Simulation summary

According to r2SCAN meta-GGA, VNi₂Be₃ [P6/mmm] has a formation energy of -0.27 eV/atom. According to GFN1-xTB (tight binding), Al₂GaAs₃ [Cc] has a bulk modulus of 64 GPa. At the r2SCAN+rVV10 level, Sr₂ZnSb₂ [P6̄m2] shows a magnetic moment of 0.00 μB/atom. At the r2SCAN meta-GGA level, GdHg₂ [P6/mmm] shows a magnetic moment of 2.53 μB/atom. At the r2SCAN meta-GGA level, NaRuSb [P4/nmm] (no spin) shows a density of 6.11 g/cm³, a cohesive energy of 3.62 eV/atom and a states at Fermi level of 0.29 per eV per atom. At the DFT (PBEsol) level, AlB2-type HfB₂ [P6/mmm] shows a resistivity from phonons at 300 K (in the basal plane) of 4.401 μΩ cm, a resistivity from phonons at 300 K (along c) of 5.465 μΩ cm, an electron-phonon coupling constant λ of 0.122 and an electrons' mean free path at 300 K of 49.19 nm. When HfB2 (P6/mmm) is measured, the resistivity is 8.8 μΩ cm (hexagonal, 298 K) and the resistivity is 10 μΩ cm. At the r2SCAN meta-GGA level, Ba₂MgMoN₄ [P2₁] shows a density of 5.13 g/cm³, an energy above competing phases of 16 meV/atom and a cohesive energy of 4.86 eV/atom. At the PBE0 level, zircon-type LuVO₄ shows a calculated smallest direct gap of 5.153 eV. In the lab, it shows an optical gap of 3.76 eV (at an unstated temperature, by optical absorption, on a single crystal).